DFT results

Task: estimate the r2SCAN result for V3Al (P63/mmc).
Answer: a 5.430 Å, lattice constant c 4.353 Å, mass per unit volume 5.372 g cm⁻³, average nearest-neighbor distance 2.625 Å and min. NN distance for V 2.595 Å

Task: estimate the AM05 result for V5Ge3 (I4/mcm).
Answer: a 9.458 Å and lattice constant c 4.772 Å
Experiment gives it a = 9.566, c = 4.841 Å (polycrystal, powder X-ray diffraction).

Task: estimate the r2SCAN result for Hg2ZnSeTe2 (Imm2) (-1.2% uniaxial strain along [100]).
Answer: a 4.361 Å, lattice parameter b 4.451 Å, lattice constant c 19.06 Å, mass per unit volume 7.188 g cm⁻³, average nearest-neighbor distance 2.671 Å and minimum first-shell distance around Se 2.522 Å

Task: estimate the r2SCAN result for alpha-manganese sulfide (Fm-3m).
Answer: a 5.174 Å
When MnS (Fm-3m) is measured, a = 5.223 Å (α, rock-salt (B1), above the Neel temperature).

Task: estimate the r²SCANh result for Ba3MgSb2O9 (P63/mmc).
Answer: a 5.845 Å and lattice constant c 14.416 Å
Experimentally, Ba3MgSb2O9 (P63/mmc) has a = 5.844, c = 14.409 Å (diffraction).

Q: What does r²SCAN+D3(BJ) give for sulfuryl chloride (Fdd2)?
A: The a is 10.09 Å, the mass per unit volume is 2.115 g cm⁻³, the average nearest-neighbor distance is 1.659 Å, the minimum first-shell distance around Cl is 2.013 Å and the first-shell Cl bond distance (max.) is 2.013 Å.

Q: What does HSE06 give for SnSi6C7 (Imm2)?
A: The a is 3.134 Å, the lattice parameter b is 22.03 Å, the lattice constant c is 4.437 Å, the mass per unit volume is 4.024 g cm⁻³ and the average nearest-neighbor distance is 1.895 Å.

Task: estimate the PBE result for Tl2Hg3Te4 (C2/c).
Answer: a 13.269 Å, lattice parameter b 7.437 Å, lattice constant c 14.579 Å and β 117.37 degrees

Q: What does r2SCAN give for TiCrC2 (P63/mmc)?
A: The a is 2.932 Å and the lattice constant c is 9.726 Å.

Task: estimate the rev-vdW-DF2 result for Fe2AsI (R3m) (at 1.5 GPa).
Answer: a 3.633 Å, lattice constant c 20.39 Å, mass per unit volume 6.700 g cm⁻³, average nearest-neighbor distance 2.383 Å, minimum first-shell distance around As 2.311 Å and first-shell As bond distance (max.) 2.414 Å

Q: What does r2SCAN give for GeSi5N8 (F-43m) (at 4 GPa)?
A: The a is 7.777 Å, the mass per unit volume is 4.591 g cm⁻³, the average nearest-neighbor distance is 1.824 Å, the minimum first-shell distance around Ge is 1.837 Å, the first-shell Ge bond distance (max.) is 1.837 Å and the relative change in volume ΔV/V0 is -1.261 %.

Q: What does HSE06 give for Be2Zn3CdSe2Te4 (C2)?
A: The a is 5.867 Å, the lattice parameter b is 17.87 Å, the lattice constant c is 5.867 Å, the mass per unit volume is 5.373 g cm⁻³, the average nearest-neighbor distance is 2.501 Å and the conventional unit-cell parameter β is 90.36 degrees.